Laboratory data

Gd2Sn2O7 (Fd-3m, Z = 8, powder X-ray diffraction) by measurement -> unit-cell volume 1144 Å³
Na2PdN4O12 (P21/c, 38 atoms per cell, diffraction) by measurement -> unit-cell volume 496.2 Å³
Co2MnSi (L21, Fm-3m, Z = 4, 298 K) by measurement -> unit-cell volume 180.7 Å³
NdBr3 (Cmcm, 16 atoms per cell) by measurement -> unit-cell volume 476.2 Å³
KCl (Fm-3m, 8 atoms per cell, diffraction calibration standard) by measurement -> unit-cell volume 249.2 Å³
SmIr2Si2 (low-temperature phase, ThCr2Si2 type, I4/mmm, Z = 2, 300 K, powder XRD) by measurement -> unit-cell volume 165.7 Å³
Pr3Co11B4 (P6/mmm, Z = 1, diffraction) by measurement -> unit-cell volume 223.4 Å³
MnSb2O6 (trigonal chiral P321, P321, 27 atoms per cell, single crystal, 2 K, single-crystal neutron diffraction) by measurement -> unit-cell volume 315.7 Å³
Gd3Sc2Ga3O12 (garnet, Ia-3d, Z = 8, single crystal) by measurement -> unit-cell volume 2000 Å³
Mn2Co3Ge (λ1, MgZn2 type, P63/mmc, Z = 2) by measurement -> unit-cell volume 154.6 Å³
TlHgAs3S6 (P21/c, 44 atoms per cell, diffraction) by measurement -> unit-cell volume 1084 Å³
Y (P63/mmc, 2 atoms per cell, diffraction) by measurement -> unit-cell volume 67.57 Å³
ZnS (9R, R3m, 18 atoms per cell, hexagonal axes) by measurement -> unit-cell volume 354.9 Å³
TiSe (NiAs type (B8), P63/mmc, 4 atoms per cell) by measurement -> unit-cell volume 68.27 Å³
TlBa2CaCu2O7 (P4/mmm, Z = 1) by measurement -> unit-cell volume 189.7 Å³
V2Cu3PbCl2O8 (Ibam, Z = 4, diffraction) by measurement -> unit-cell volume 929.9 Å³
Ni3S2 (R32, hexagonal axes, 15 atoms per cell) by measurement -> unit-cell volume 204.1 Å³
NaI (Fm-3m, 8 atoms per cell, diffraction) by measurement -> unit-cell volume 271.2 Å³
ZnCr2Se4 (spinel, Fd-3m, 56 atoms per cell) by measurement -> unit-cell volume 1157 Å³
TcOF4 (P63/m, 36 atoms per cell, diffraction) by measurement -> unit-cell volume 555.6 Å³
BAsPbO5 (P31, Z = 3, single crystal, single-crystal X-ray diffraction) by measurement -> unit-cell volume 304.6 Å³
LiBr (Fm-3m, Z = 4, 298 K) by measurement -> unit-cell volume 166.5 Å³
Rb (bcc, Im-3m, 2 atoms per cell, equilibrium value at absolute zero) by measurement -> unit-cell volume 177.5 Å³
CO2 (dry ice, cubic, Pa-3, 12 atoms per cell, single crystal) by measurement -> unit-cell volume 175.6 Å³